r2SCAN predicts that tetragonal Li2MgF4 [P4122] has a density of 2.71 g/cc, an E_hull (compound itself excluded from the hull) of 17 meV/atom and a cohesive energy (E_coh) of 4.64 eV/atom.
r2SCAN gives Y2NiZn2 [C2/m] a CIE L* of 80, a redness (a*) of 1, a CIELAB b* of 5 and a colour coordinate C* (CIELAB) of 5.
r2SCAN gives Hf substituting for Al in Pt3Al [P4/mbm] (1 in 8) a D(E) averaged from about 0.4 eV below to about 0.4 eV above E_F of 0.541 states/eV per atom.
PBEsol predicts that tetragonal niobium arsenide [I41md] (+2% equibiaxial strain in (110)) has a min. optical phonon freq. at Γ (imag. as negative) of 142.7 cm-1.
TASK gives trigonal Li2BaSrSb2(11-20) [P-3m1] (film thickness 7.2 Å) a calculated minimum direct band gap of 2.069 eV.
r2SCAN predicts that monoclinic NiIr [C2/m] has a spectral reflectance R(λ) at 450 nm of 69 %, a spectral reflectance R(λ) at 550 nm of 75 %, a spectral reflectance R(λ) at 633 nm of 77 % and a spectral reflectance R(λ) at 650 nm of 77 %.
HSE06 with r2SCAN's spin-orbit shift predicts that the 2D heterostructure Mo0.75W0.25Te2/InSe has a calculated energy gap of the bottom layer of 2.388 eV and a calculated energy gap of the top layer of 1.328 eV.
r2SCAN predicts that trigonal aluminum metaphosphate [P-3c1] has a mean atomic volume of 12 Å^3/atom. Measurements on AlP3O9 (P-3c1) find a volume of 12.20 Å³/atom (293 K, diffraction).
r2SCAN predicts that hexagonal Fe7P4 [P-6m2] has a ρλ product along the least favorable axis of 79.1 ×10⁻¹⁶ Ω m².
PET-OMAD-S (machine-learned potential) predicts that rhombohedral BeCd2ZnTe4 [R3m] (+1% equibiaxial strain in (0001)) has a strain energy of 1.337 meV/atom and a mean in-plane stress σ_∥ (positive = tensile) of 0.742 GPa.
HSE06 gives Li diffusing interstitially in anatase titania (1+ charge state) a migration barrier in all three dimensions of 0.58 eV.
r2SCAN+rVV10 shifted to the HSE06 gap gives Cs2GdHoSe4 [P-3m1] a refractive index at 589 nm (E ⊥ c) of 2.48 and a n (E ∥ c, λ = 589 nm) of 2.38.